DFT results

## ScFeC2 [P4/nmm]
r2SCAN results
interband contribution to ε_2 at 3 eV: 12
interband contribution to ε_2 at 5 eV: 7.0

## Tl4TeBr2 [I-42d]
r2SCAN+rVV10 results
VBM-referenced center of mass of the occupied Te 5p partial DOS: -1.31 eV
electron occupation of the 4p subshell per bromine atom: 5.3
VBM-referenced center of mass of the occupied Br 4p partial DOS: -2.80 eV

## TlTmS2 [R-3m], electrons
HSE06 results
Seebeck coefficient α for a doping density of 1e+18/cm³ at 900 K: -701 uV/K
Seebeck coefficient α for a doping density of 1e+19/cm³ at 900 K: -503 uV/K
Seebeck coefficient α for a doping density of 1e+20/cm³ at 900 K: -306 uV/K
Seebeck coefficient α for a doping density of 1e+21/cm³ at 900 K: -127 uV/K

## Sr2Rh12Sn7 [P-6]
r2SCAN results
remark: metallic, and in good metals electrons carry most of the heat
bulk/shear modulus ratio: 6.15
longitudinal speed of sound: 4.22 km s⁻¹
transverse speed of sound: 1.54 km s⁻¹
average sound velocity: 1.75 km s⁻¹
Debye characteristic temperature: 197 K
theoretical minimum κ_L: 0.58 W/mK

## Pt2S2SeTe [P1], P1 order with 50% unlike pairs
LDA results
remark: doubtful: it includes the strain energy of another functional's geometry
total energy with respect to the Cm configuration with 46% unlike-atom pairs: 9.456 meV/atom

## Bi2MgTe4 [R-3m]
r2SCAN+rVV10 shifted to the HSE06 gap results
calculated absorption onset energy minus bandgap: 0.35 eV
direct-transition absorption onset at α = 10 × 10⁴ cm⁻¹: 1.78 eV
absorption coefficient at 589 nm from direct transitions: 27 per μm
ideal solar cell efficiency for a 0.5 μm thick absorber with direct absorption only: 24.9 %

## TiNb2In2 [R-3m]
r2SCAN results
saturation magnetization: 0.064 T
spin polarization ratio at the Fermi level: 18 %

## Zr6Sn2O [P4/mnc]
r2SCAN results
interband contribution to ε_2 at 3 eV: 15
interband contribution to ε_2 at 5 eV: 11

## LiH2I [Cmcm]
r2SCAN+rVV10 results
CB effective mass m_n* within the layers: 0.45 m0
electron effective mass for density of states calculations: 1.1 m0
N_c at 300 K: 2.7e+19 per cm³
energy separation to the next conduction band: 0.31 eV
hole effective mass: 2.2 m0
in-plane hole mass: 2.8 m0

## K2CrOF5 [Cmcm]
r2SCAN+U results
NN Cr–O separation: 1.57 Å
NN Cr–F separation: 1.84 Å
NN K–F separation: 2.78 Å

## wurtzite AlN [P63mc], Ca on Al's site next to Y on Al's site
HSE06 results
binding energy of the complex (positive if bound) for (Ca_Al–Y_Al)• from Ca_Al• + Y_Al×: 0.03 eV
binding energy of the complex (positive if bound) for (Ca_Al–Y_Al)× from Ca_Al× + Y_Al×: -0.05 eV
binding energy of the complex (positive if bound) for (Ca_Al–Y_Al)′ from Ca_Al′ + Y_Al×: -0.10 eV

## melt-quenched amorphous Ge–Te–S (39 at.% Ge, 50 at.% Te and 11 at.% S)
r2SCAN with HSE06's shift results
remark: a learned potential made the glass
refractive index (1550 nm): 4.014

## CsBSe3 [P21/c]
HSE06 with spin-orbit coupling results
calculated E_g: 2.63 eV

## Co2NiAl [P4/mmm]
PBEsol results
remark: without LO-TO splitting
maximum zone-center phonon frequency (no LO-TO splitting): 357 cm^-1

## SrZnO2 [R-3m]
r2SCAN results
m_e*: 0.55 m0

## K2CdO2 [I4/mmm]
r2SCAN results
volume: 21.3 Å3/atom
experiment: K2CdO2 (Pbcn): volume = 19.20 Å³/atom (diffraction)

## GaGeI [Cmcm]
HSE06 results
calculated smallest direct band-gap energy E_g,dir: 0.92 eV
calculated band gap in the presence of spin-orbit coupling: 0.86 eV
calculated minimum direct band gap with spin-orbit coupling: 0.88 eV

## SnSiTe3 [P-31m], -0.75% biaxial strain in the (0001) plane
HSE06 results
near-Fermi-level density of states (DOS, window half-width ≈ 0.2 eV): 0.311 states/eV per atom

## CaF2 [Pnma], Na on Ca's site
r2SCAN with HSE06 band edges results
remark: further charges may be stable
spectral width of the emission at T = 300 K (e⁻ capture, initial q = 0): 1.03 eV

## cubic ZnSe(110) grown on rhombohedral Ga7Te10(01-12)
r2SCAN+rVV10 results
W_sep: 0.31 J/m²
smallest cross-interface atomic separation: 2.49 Å
interfacial dipole shift: -0.25 eV

## Zn3P2S8 [P-4n2]
HSE06 results
calculated E_g: 3.46 eV
experiment: band gap = 3.12 eV (optical)

## ZrVS2Se2 [P-3m1], +2% biaxial strain in the (0001) plane
rev-vdW-DF2 results
total magnetic moment per atom: 0.17 μB per atom

## InCu3O2 [P2]
PBEsol results
lowest optical phonon frequency at Γ (imaginary shown as negative): 15.67 cm^-1

## Pm-3m KZnF3(110) on Fd-3m ZnCr2O4(110), fit 2
r2SCAN+rVV10 results
W_sep: 2.10 J/m²
smallest cross-interface atomic separation: 1.90 Å
interfacial dipole shift: -0.641 eV